PET-OMat-S (machine-learned potential) run on L12 CoPt3, -1% axial strain in the [001] direction finished: volume = 14.6 Å³/atom; vs lab value: unstrained CoPt3 (Pm-3m): volume = 14.06 Å³/atom (diffraction)
r²SCAN+U+rVV10 run on C3H7MnNO6 in Pna21 finished: volume = 9.3 Å³/atom; vs lab value: volume = 9.60 Å³/atom (150 K, diffraction)
DFT-r2SCAN run on lanthanum magnesium nickel boride LaMgNi8B2 in P6/mmm, #191 finished: volume = 12.1 Å³/atom
r²SCAN+rVV10 run on PtSbPS4 in C2/m, #12 finished: volume = 23.1 Å³/atom
PET-OMat-S (machine-learned potential) run on cadmium carbide Cd2C3 in C2/m, #12 (remark: doubtful) finished: volume = 15.6 Å³/atom
DFT-r2SCAN run on SrY3In4 in P4/mmm finished: volume = 27.9 Å³/atom
r²SCAN+rVV10 run on HfZrCu in P4/mmm finished: volume = 18.7 Å³/atom
r²SCAN+rVV10 run on lead tin oxide Pb3SnO5 in P2_1, #4 finished: volume = 18.2 Å³/atom